crystal  space group  system  method  result  lab value
SrLa2C  P-3m1  -  DFT-r2SCAN  average QTAIM atomic volume of Sr 50.5 Å^3; average QTAIM atomic volume of La 32.5 Å^3; average QTAIM atomic volume of C 20.1 Å^3  -
AuVO<sub>3</sub>  R-3, No. 148  -  DFT-HSE06  formation enthalpy -1.41 eV atom⁻¹  -
Pd<sub>2</sub>Ni<sub>2</sub>GeSi  P4mm, No. 99  -  DFT-HSE06  frequency of the lowest Γ-point optical mode (negative values denote imaginary frequencies) 118.5 cm-1  -
Ta<sub>2</sub>TiMoP<sub>4</sub>  P3m1, No. 156  -  DFT-r2SCAN  crystallographic density D<sub>x</sub> 8.516 g/cm³; mean nearest-neighbour distance 2.493 Å; lattice parameter along the a axis 3.284 Å; c lattice constant 13.14 Å; ⟨d⟩ from the Ti site to its 6 NNs 2.522 Å  -
P6<sub>3</sub>/mcm Zr<sub>5</sub>Al<sub>3</sub>C(10-10) grown on Cmcm InVO<sub>4</sub>(001)  -  -  r2SCAN+rVV10  shortest film–substrate distance 1.87 Å; potential step due to the interface dipole 0.845 eV  -
MgMnSbO<sub>6</sub>  P-31c, No. 163  for T = 300 K  r2SCAN+U  ω at 50% κ<sub>ph</sub> accumulation 77 cm-1; ω at 90% κ<sub>ph</sub> accumulation 165 cm-1  -
Cu(HSeO3)2  P21/c  -  DFT-r2SCAN  minimum H–O interatomic distance 1.00 Å; minimum Se–O interatomic distance 1.68 Å; minimum Cu–O interatomic distance 1.94 Å  -
LuCoH6  R-3m  on the lattice of LaCoH6  DFT-HSE06  calculated lowest direct band-gap energy E<sub>dir</sub> 3.553 eV  -
MgZnSe2  P-4m2  -  HSE06+BSE  n(589 nm) with excitonic effects 2.735  -
ordered Hg<sub>0.25</sub>Cd<sub>0.75</sub>Te  P-43m, No. 215  -  r2SCAN+rVV10  V<sub>zz</sub> at the Hg nucleus 0.00 ×10²¹ V/m²; V<sub>zz</sub> at the Cd nucleus -0.186 ×10²¹ V/m²; EFG asymmetry parameter η at the Cd site 0.00; V<sub>zz</sub> at the Te nucleus 7.66 ×10²¹ V/m²; EFG asymmetry parameter η at the Te site 0.00  -
Ca<sub>2</sub>Ti<sub>2</sub>SnO<sub>8</sub>  C2/m, No. 12  holes in the valence band  HSE06+SOC  300 K Seebeck coefficient when doped to 1e+18 carriers per cubic centimeter 746 μV K⁻¹; 300 K Seebeck coefficient when doped to 1e+19 carriers per cubic centimeter 548 μV K⁻¹; 300 K Seebeck coefficient when doped to 1e+20 carriers per cubic centimeter 350 μV K⁻¹; 300 K Seebeck coefficient when doped to 1e+21 carriers per cubic centimeter 162 μV K⁻¹  -
SrAg2PbCl6  R-3  at 1.5 GPa  HISS  calculated lowest direct band-gap energy E<sub>dir</sub> 5.334 eV  -
TlAlCl4  Pnma  holes  r2SCAN+SOC  900 K Seebeck coefficient when doped to 1e+18 carriers per cubic centimeter 758 μV K⁻¹; 900 K Seebeck coefficient when doped to 1e+19 carriers per cubic centimeter 560 μV K⁻¹; 900 K Seebeck coefficient when doped to 1e+20 carriers per cubic centimeter 361 μV K⁻¹; 900 K Seebeck coefficient when doped to 1e+21 carriers per cubic centimeter 163 μV K⁻¹  -
zirconium dodecaboride (ZrB<sub>12</sub>)  Fm-3m, No. 225  -  DFT (LDA)  lattice parameter along the a axis 7.309 Å  a = 7.408 Å
ZrO2  Pca21  Au on Zr's site  DFT-HSE06  luminescence band width at 300 K for capture of a hole by the defect with charge -2 0.71 eV  -
Zr<sub>3</sub>TaCo<sub>8</sub>  R3m, No. 160  -  DFT-r2SCAN  4d orbital population per Zr atom (occupied states) 3.2; occupied Zr 4d band centre relative to E<sub>F</sub> -2.65 eV; 5d orbital population per Ta atom (occupied states) 4.1; occupied Ta 5d band centre relative to E<sub>F</sub> -2.57 eV; 3d orbital population per Co atom (occupied states) 7.8; occupied Co 3d band centre relative to E<sub>F</sub> -2.57 eV  -